Measured properties

composition, source, volume of the unit cell
"Ce2Ni7P4 (Pmn21, 26 atoms per cell, 293 K, diffraction)", measured, "362.7 Å³, or 13.95 Å³ per atom"
"Co2SiO4 (Pnma, 28 atoms per cell, 55 K, diffraction)", measured, "294.4 Å³, or 10.51 Å³ per atom"